Cu2GaAlO4 (P-3m1, no. 164), (0001)-plane biaxial strain: +0.8% by DFT (LDA) → V/N 10.3 Å3/atom
Ho3TlN (Pm-3m) by DFT-r2SCAN → V/N 21.5 Å3/atom
Ti2TaVC4 (R-3m) by SG4 → V/N 9.9 Å3/atom
Ca3MgAg2Tl6Al3 (F222, no. 22) by DFT-PBEsol → V/N 24.4 Å3/atom
KRe7O17(PO4)2 (Cm, no. 8) by DFT-r2SCAN → V/N 13.3 Å3/atom
DyCu4Ag (F-43m, no. 216) by DFT-r2SCAN → V/N 14.7 Å3/atom
K3Na2I5 (Immm, no. 71) by r2SCAN+rVV10 → V/N 38.9 Å3/atom
NaSn(AsO4)(CO3) (P2_1, no. 4) by DFT-r2SCAN → V/N 14.4 Å3/atom
Sn2Bi2Te5 (Cm, no. 8) by DFT (LDA) → V/N 33.1 Å3/atom
TiRhCu (C2/c, no. 15), (010)-plane biaxial strain: +3% by MACE-MPA-0 (machine-learned potential) → V/N 14.7 Å3/atom
Sc6MgFe2 (Immm, no. 71) by DFT-r2SCAN → V/N 21.3 Å3/atom
WNi9Si2 (P4/mmm, no. 123) by DFT-r2SCAN → V/N 10.8 Å3/atom
Sr5Pd6P6 (Pmma, no. 51) by DFT-r2SCAN → V/N 20.6 Å3/atom
Hf3TiO8 (C2/m, no. 12) by DFT-r2SCAN → V/N 12.0 Å3/atom
AlGaTeSSe (Pc, no. 7), 2/2 superlattice by PET-OMAD-S (machine-learned potential) → V/N 28.1 Å3/atom
C15 TaV2 (Fd-3m), -1% uniaxial strain along [110] by PET-OMat-S (machine-learned potential) → V/N 15.1 Å3/atom; vs measured: unstrained TaV2 (Fd-3m): volume = 15.29 Å³/atom (diffraction)